Experiment gives NiS (R3m) a linear thermal expansion coefficient of 14.5 10⁻⁶/K (295 K). Experiment gives NiS (phase not stated) a heat capacity of 47.1 J/(mol K) (298.15 K). We ran GGA-PBEsol on hexagonal NiS and found that its lowest zone-centre optic mode frequency (negative when imaginary) is 94.21 cm^-1, its mean coefficient of linear thermal expansion at T = 300 K is 14.08 10⁻⁶/K, its linear thermal expansivity normal to the c-axis at 300 K is 14.00 10⁻⁶/K, its linear thermal expansion coefficient parallel to the c axis at 300 K is 14.22 10⁻⁶/K, its average Grüneisen parameter at 300 K is 2.203 and its isobaric heat capacity C_p at T = 300 K is 48.34 J/(mol K).